Simulation summary

| formula | space group | system | functional | remark | result | measured |
|---|---|---|---|---|---|---|
| Heusler ScPt2In | - | neutral Sc vacancy (V_Sc), under scandium-rich conditions | r2SCAN | - | unrelaxed E_form 3.87 eV; net moment change 0.0 μ_B | - |
| melt-quenched amorphous Si-Ca-O-N (cation ratio Si:Ca = 58:42, N/(N+O) = 0.18) | - | - | r2SCAN+rVV10 | a learned potential made the glass | mean Born charge of Ca 2.37 e; mean Born charge of N -2.14 e; mean Born charge of O -1.86 e; mean Born charge of Si 3.04 e | - |
| Ta5VRh2 | P-4m2 | - | r2SCAN | - | average QTAIM charge of Ta 0.60 e; average QTAIM charge of V 0.74 e; average QTAIM charge of Rh -1.86 e | - |
| Mn3Rh2Se8 | C2/m | - | r2SCAN | - | Mn 3d orbital occupancy per atom 5.3; VBM-referenced center of mass of the occupied Mn 3d partial DOS -3.46 eV; Rh 4d orbital occupancy per atom 8.0; VBM-referenced center of mass of the occupied Rh 4d partial DOS -2.52 eV; Se 4p orbital occupancy per atom 4.5; VBM-referenced center of mass of the occupied Se 4p partial DOS -3.21 eV | - |
| CuInO2 | I-42d | - | r2SCAN | - | mean atomic volume 13.8 A^3/atom | CuInO2 (R-3m): volume 13.60 Å³/atom (diffraction) |
| SiOF2 | P21 | - | r2SCAN+rVV10 | - | Si 3p orbital occupancy per atom 0.8; VBM-referenced center of mass of the occupied Si 3p partial DOS -3.85 eV; O 2p orbital occupancy per atom 5.2; VBM-referenced center of mass of the occupied O 2p partial DOS -2.08 eV; F 2p orbital occupancy per atom 5.6; VBM-referenced center of mass of the occupied F 2p partial DOS -2.64 eV | - |
| Zr5CuBi3 | P63/mcm | - | r2SCAN | - | shear modulus of elasticity 63 GPa; Young's modulus 160 GPa | - |
| AlP(001) covered by Nb3Au | - | - | r2SCAN | - | areal energy density of the interface 0.78 J/m² | - |
| RuAsTe | P21/c | positive charge carriers (holes) | r2SCAN with spin–orbit coupling | The undoped crystal's own electrons and holes change the coefficient by 10 μV/K or more up to 10¹⁹ per cm³ at 900 K, and the second set's often at heavier doping and lower temperature too. Those values hang on the gap, and on giving electrons and holes the same relaxation time. r2SCAN usually makes a gap too narrow. HSE06 gives these bands a gap of 1.60 eV | Seebeck coefficient at 600 K and a carrier concentration of 1e+18 cm⁻³ 733 uV/K; Seebeck coefficient at 600 K and a carrier concentration of 1e+19 cm⁻³ 536 uV/K; Seebeck coefficient at 600 K and a carrier concentration of 1e+20 cm⁻³ 344 uV/K; Seebeck coefficient at 600 K and a carrier concentration of 1e+21 cm⁻³ 175 uV/K | - |
| BaPtZn3 | Pm-3m | - | r2SCAN | - | bulk modulus B 71 GPa | - |
| MnH2P2O7 | C2/c | - | r2SCAN+U | - | electron effective mass along [010] 0.50 m_0; electron effective mass m* along a direction tilted 5° from the reciprocal axis a* 0.51 m_0; me* at 5° from c 0.53 m_0 | - |
| LiGaSi2O6 | C2/c | - | r2SCAN with spin–orbit coupling | - | magnitude of the valence-band spin splitting 0.00 meV; spin-splitting parameter α of the valence band 0.00 eV Å; conduction-band spin splitting Δc 0.00 meV; conduction-band spin-splitting coefficient α 0.00 eV Å | - |
| In2GeSiO7 | Cm | Pb at the In position (Pb_In), 1/6 substitution | DD-r2SCANH | - | calculated electronic gap between occupied and empty levels 2.240 eV; M_tot per cell 1 μ_B; largest on-site spin moment 0.227 μ_B | - |
| K4TlCl5 | Immm | - | r2SCAN+rVV10 | - | energy above the convex hull 8 meV per atom; E_coh per atom 3.33 eV per atom; D_calc 2.91 g/cc; spin-orbit-corrected formation energy per atom -2.048 eV per atom | - |
| alpha-Al2O3 | R-3c | C on Al's site next to Ga on Al's site | r2SCAN | - | metastable ε(0/+1) − Ev 3.82 eV; metastable ε(-3/-2) − Ev 5.02 eV | - |
| Y3TaO7 | Cmcm | +6.75% shear deformation between [001] and [100] | PBEsol | - | orientationally averaged effective hole mass (harmonic average) 1.874 m_0; strain energy Es 18.35 meV per atom; shearing stress (τ) 6.705 GPa | - |
| Cs2SnI6 double perovskite | - | (331) surface, outermost layer CsI3, subsurface Sn, from the bulk band edges | HSE06 | - | surface electron affinity 5.28 eV | - |
| ZrTiSi | P4/nmm | - | r2SCAN | - | avg. spin mag. moment per Ti (own + induced) 0.82 μ_B | - |
| Ba3V2Se8 | R-3m | - | r2SCAN with spin–orbit coupling | - | magnitude of the valence-band spin splitting 0.00 meV; spin-splitting parameter α of the valence band 0.00 eV Å; conduction-band spin splitting Δc 0.00 meV; conduction-band spin-splitting coefficient α 0.00 eV Å | - |
| dzharkenite (FeSe2) | - | (100) surface, outermost layer Se, subsurface Fe, from the bulk band edges | r2SCAN | - | surface electron affinity 4.77 eV | - |
| Sr3Au4In | Immm | - | r2SCAN | - | width of the photon-energy range with hyperbolic dispersion 0.00 eV; average interband ε₂ between 800 and 2500 nm 17 | - |
| Hf2Mn3Si4 | P21/c | - | r2SCAN | - | mean atomic volume 14.4 A^3/atom | - |
| Ag2NiVS4 | P-42m | - | r2SCAN | - | mh (∥ ab) 0.63 m_0; hole eff. mass (c direction) 1.7 m_0 | - |
| Cr2FeNi | Pmmm | - | r2SCAN | - | Cr 3d contribution to N(EF) in states per eV per Cr atom 0.38; Fe 3d contribution to N(EF) in states per eV per Fe atom 0.92; Ni 3d contribution to N(EF) in states per eV per Ni atom 0.40 | - |
| CuAu-ordered In0.5Al0.5As | - | Al vacancy (V_Al), Δμ at the growth limit of lowest defect ΔHf | r2SCAN+rVV10 with HSE06 band edges | further charges may be stable | ΔEf(q = +3) with the Fermi energy at the VBM 2.04 eV; ΔEf(q = +1) with the Fermi energy at the VBM 1.94 eV; ΔEf(q = 0) with the Fermi energy at the VBM 2.88 eV; ΔEf(q = -2) with the Fermi energy at the VBM 4.12 eV; ΔEf(q = -3) with the Fermi energy at the VBM 5.15 eV | - |
| NbMo4 | C2/m | - | r2SCAN | - | formation energy per atom -0.06 eV per atom | - |
| orthorhombic YSi(010) on a zircon-type CaCrO4(100) substrate | - | - | r2SCAN+rVV10 | - | d_min (film–substrate) 2.17 Å; interface dipole -2.73 eV | - |
| Y4Cu3Zn | Pmmm | - | r2SCAN | - | ħω_p (intraband, unscreened) 4.22 eV; smallest principal value of unscreened ħω_p 3.90 eV; lowest plasmon frequency 12.20 eV; plasmonic figure of merit −ε′/ε″ at 633 nm 0.21; fraction of incident sunlight absorbed by an opaque specimen 41 %; daylight transmission at 10 nm thickness 44 % | - |
| MnPt2Ga2 | Pmmn | - | r2SCAN | - | electronic density of states N(EF) with SO coupling 0.35 per eV per atom | - |
| AgS2TaO7 | Cmcm | -1.6% biaxial strain parallel to (100) | r2SCAN+D3(BJ) | - | longest O–neighbour distance in the first coordination sphere 1.917 Å | - |
| SrCdAsI | R-3m | +2% biaxial strain in the (0001) plane | HSE06+D3(BJ) | - | lowest zone-centre optic mode frequency (negative when imaginary) 31.66 cm⁻¹ | - |
| Ca3CoRhO6 | C2/c | - | r2SCAN+U | - | maximum sphere-projected spin moment 2.65 μ_B; energy of the most stable non-altermagnetic spin configuration with respect to the most stable altermagnetic one -33 meV per magnetic atom | Ca3CoRhO6 (R-3c): ordered moment 3.7 μB (for Co, along c, ordered trigonal prismatic Co site, neutron diffraction) |